Calculated properties

BaCaBiTaO6 (Cm)
functional: SevenNet-0 (machine-learned potential)
lowest optical phonon at the zone centre (negative if imaginary): -63.23 cm⁻¹

glassy Co3Y
functional: r2SCAN
remark: a learned potential made the glass
harmonic heat capacity (500 K): 0.367 J/(g K)
harmonic heat capacity (600 K): 0.370 J/(g K)

Ag2 Mg1 O4 Si1 (I-4, No. 82), under 6 GPa pressure
functional: WC
volume: 12.3 Å³ per atom

Rb3KSe2 (rubidium potassium selenide) (P-4m2, No. 115)
functional: PBEsol
bulk modulus: 16 GPa

C1 O2 (Pbcn, No. 60), under 3 GPa pressure
functional: LDA
remark: without LO-TO splitting
highest zone-center phonon frequency: 2434 cm⁻¹
lab value: C1 O2 (alpha-C1 O2 (cubic), Pa-3): highest zone-centre phonon 2344 cm⁻¹ (film, 65 K, infrared transmission spectroscopy)

C12H12Cl4N2Pt (P-1, No. 2)
functional: r2SCAN+rVV10
cohesive energy with spin-orbit coupling: 4.74 eV/atom

intermetallic Y2Au4ZnGa3 (C222, No. 21), Pd-on-Au substitution (site 2 of 3), 1-in-12 replacement
functional: HSEsol
density of states within about 0.4 eV of the Fermi level: 0.383 states/eV per atom

Al2 B1 P4 Y1 (Imm2, No. 44)
functional: HSE06
density of states within about 0.2 eV of the Fermi level: 0.170 states/eV per atom

intermetallic TaCo2Rh (P4/mmm, No. 123)
functional: r2SCAN
mean field temperature: 620 K
Curie Weiss temperature: 620 K
magnon bandwidth: 599 meV

Cl3 Mo1 N1 (P-1, No. 2)
functional: r2SCAN+rVV10
mean electron effective mass: 9.70 electron masses

KMnS2 (potassium manganese sulfide) (C2/c, No. 15)
functional: r2SCAN
energy above hull: 41 meV/atom
cohesive energy: 3.63 eV/atom
density: 2.44 g/cm³

intermetallic TiTaWCu (F-43m, No. 216)
functional: PBEsol
lowest optical phonon at the zone centre (negative if imaginary): 166.5 cm⁻¹
electron-phonon coupling constant λ: 0.506
electrons' mean free path at 300 K: 3.576 nm

TbTiSi (terbium titanium silicide) (P4/nmm, No. 129)
functional: r2SCAN
mean interband ε2 from 800 to 2500 nm: 21

RhSb2 (P21/c), Rh vacancy, in the growth that favours it most
functional: r2SCAN with HSE06 band edges
remark: further charges may be stable
formation energy with Fermi level in mid gap: 2.47 eV

Na5AlS4 (sodium aluminum sulfide) (P21/m, No. 11)
functional: r2SCAN shifted to the HSE06 gap
refractive index at long wavelengths: 1.90
electronic permittivity: 3.60
refractive index at 589 nm: 1.96
birefringence at long wavelengths: 0.007
birefringence at 589 nm: 0.009
Abbe number: 20

O6 Si1 Ti2 (P-31m, No. 162)
functional: B3LYP
calculated band gap: 3.07 eV